Simulation summary

Compound & Space group & System & Method & Remark & Result & observed \\
\hline
GaInCu2S4 & I-42m & - & r2SCAN meta-GGA & - & field gradient Vzz (Cu) -0.95 ×10²¹ V/m²; field gradient's asymmetry (Cu) 0.00; quadrupole coupling size (Cu) 5.05 MHz; highest NQR line (Cu) 2.52 MHz; field gradient Vzz (In) 3.46 ×10²¹ V/m²; field gradient's asymmetry (In) 0.00 & - \\
MgKAs & P4/nmm & - & r2SCAN+rVV10 & - & magnetic moment 0.00 μB/atom & - \\
BiPd2Sc5 & I4/mcm & - & r2SCAN meta-GGA & - & interband ε2 (0.5 eV) 84; interband ε2 (0.75 eV) 49; interband ε2 (1 eV) 37; interband ε2 (1.25 eV) 25; interband ε2 (1.5 eV) 20; interband ε2 (2 eV) 11 & - \\
TaCuO3 & C2/m & - & r2SCAN meta-GGA & - & highest phonon frequency 977 cm-1; highest longitudinal phonon frequency at gamma 955 cm-1; mean phonon frequency 343 cm-1; Debye temperature of the mean phonon frequency 657 K; widest phonon gap 84 cm-1; zero point energy 63.7 meV/atom & - \\
In2Zn4La3 & C2/m & - & r2SCAN meta-GGA & - & states at the Fermi level 0.54 per eV per atom & - \\
URa2S6 & P42/nmc & - & r2SCAN+rVV10 shifted to the HSE06 gap & - & calculated onset above band gap 0.32 eV; onset of direct absorption at 10 per μm 2.76 eV; direct absorption at 589 nm 0.00 per μm; efficiency of an ideal solar cell 0.5 μm thick by direct absorption 14.1 % & - \\
Ga4Ni13Sc6 & Im-3m & - & r2SCAN meta-GGA & - & plasma frequency 2.79 eV; rms Fermi velocity 3.06 ×10⁵ m/s; resistivity times mean free path 20.8 ×10⁻¹⁶ Ω m² & - \\
Co2CuO4 & Imma & - & r2SCAN+U & - & formation energy -1.06 eV/atom & - \\
B2 GaRh & - & - & PBEsol+DMFT & - & calculated band gap 0.00 eV & - \\
cubic perovskite TiBaO3 & - & - & BLYP & - & bulk modulus 152 GPa & bulk modulus 200 GPa (cubic perovskite) \\
CuCo & P-6m2 & - & r2SCAN meta-GGA & - & formation energy 0.13 eV/atom & - \\
NiGa2S4 & I-4 & - & r2SCAN meta-GGA & doubtful: the run may have ended in a false, metastable or unconverged electronic or spin state & lowest optical phonon at the zone centre (negative if imaginary) -957.4 cm⁻¹ & - \\
CrOF & P21/c & - & r2SCAN with spin–orbit coupling & - & orbital moments (spins along b, Cr) -0.025 μB & - \\
In2Cu2Pt4B & I4/mmm & - & r2SCAN meta-GGA & - & resistivity times mean free path along worst axis 14.5 ×10⁻¹⁶ Ω m² & - \\
MnC2O6 & R-3 & - & r2SCAN+U+rVV10 shifted to the HSE06 gap & - & onset of direct absorption at 1 per μm 3.24 eV; calculated onset above band gap 0.02 eV; onset of direct absorption at 10 per μm 3.26 eV; direct absorption at 589 nm 0.00 per μm; efficiency of an ideal solar cell 0.5 μm thick by direct absorption 2.6 % & - \\
hetaerolite (Mn2ZnO4) & - & - & HSEsol & - & formation energy -1.94 eV/atom & formation enthalpy -1337 kJ/mol (hetaerolite, 298.15 K) \\
GaIn6P4As3 & P1 & neutral antisite indium on the phosphorus sublattice (InP) (site 3 of 4), 28-site supercell, all Δμ = 0 relative to the elemental phases & HSE06 hybrid DFT & doubtful: it includes the strain energy of another functional's geometry & formation energy 2.68 eV & - \\
Nb3TiO6 & R-3 & - & r2SCAN+U & - & thermal expansion at 300 K (a) 4.9 ppm/K; thermal expansion at 300 K (b) 4.9 ppm/K; thermal expansion at 300 K (c) 4.6 ppm/K & - \\
scheelite-type VScO4 & - & - & DFT (PBEsol) & without LO-TO splitting & highest zone-center phonon 820 cm-1 & highest zone-centre phonon 826.1 cm⁻¹ (powder, Raman) \\
trigonal Rb2PtC2 (10-10)/trigonal BaMg2P2 (0001) heterointerface & - & - & r2SCAN+rVV10 with HSE06 band edges & - & valence offset (film less substrate) 0.92 eV; conduction offset (film less substrate) 0.66 eV & - \\
PbCs2F4 & I4/mmm & - & r2SCAN shifted to the HSE06 gap & - & refractive index at long wavelengths 1.62; electronic permittivity 2.62; refractive index at 589 nm 1.65; birefringence at long wavelengths 0.005; birefringence at 589 nm 0.010; Abbe number 33 & - \\
Sn2GeSSe5 & P3m1 & - & DFT-LDA & without LO-TO splitting & highest zone-center phonon 311 cm-1 & - \\
α-SmB3O6 & - & - & Boltzmann equation in the hybrid HSE06 & - & share of the lattice thermal conductivity that is tunnelling between modes at 300 K by the Boltzmann equation in HSE06 11.97 %; ratio of the best direction's lattice thermal conductivity to the worst's at 300 K by the Boltzmann equation in HSE06 3.66; lattice thermal conductivity in its worst direction at 300 K by the Boltzmann equation in HSE06 2.02 W/(m K); mean width of the phonons, as a share of their frequency, in HSE06 at 300 K 2.4 %; mean lattice thermal conductivity in HSE06 at 300 K 3.92 W/(m K) & - \\
AlGaCu2S4 & I-4 & - & r2SCAN meta-GGA & - & mean linear thermal expansion at 300 K 8.9 ppm/K; mean linear thermal expansion from 300 to 1000 K 9.9 ppm/K; fully quasi harmonic thermal expansion at 300 K 9.2 ppm/K; mean Gruneisen parameter at 300 K 1.15; thermal pressure at 300 K 2.3 MPa/K; zero point swelling 0.60 % of volume & - \\
MoNb2TaTi & P21/m & - & r2SCAN meta-GGA & - & interband ε2 (3 eV) 20; interband ε2 (5 eV) 16 & - \\
SrCI & C2/m & - & r2SCAN+rVV10 & - & energy above hull 59 meV/atom; cohesive energy 4.72 eV/atom; density 3.98 g/cm³; formation energy with spin-orbit coupling -1.008 eV/atom & - \\
wurtzite-stannite ZnCu2SiS4 & - & Cu_i diffusion, ion charge: 1, path: the easiest that leads in all three directions & r2SCAN on a learned potential's paths & - & migration barrier in all three directions 0.27 eV & - \\
K2C4O2S2·2H2O & P21/c & - & r2SCAN+rVV10 and r2SCAN & - & electron Frohlich coupling 2.91; electron polaron binding 106 meV; hole Frohlich coupling 3.02; hole polaron binding 109 meV; hole polaron mass 1.8 m_e; mean longitudinal polar phonon 35 meV & - \\
Li4Ga4Se7Te & P3m1 & - & r2SCAN+D3(BJ) & - & density of states within about 0.4 eV of the Fermi level 0.333 states/eV per atom & - \\
BiIn2BaSb & Pnma & (101)-oriented surface & r2SCAN+rVV10 & - & surface ionization energy 3.84 eV & - \\
CoCl3F4 & P-1 & - & r2SCAN+U+rVV10 & - & states at the Fermi level 0.19 per eV per atom & - \\
Al3NiPt2Hf3 & P-62m & - & MACE-MPA-0 (machine-learned potential) & - & formation energy -0.92 eV/atom & - \\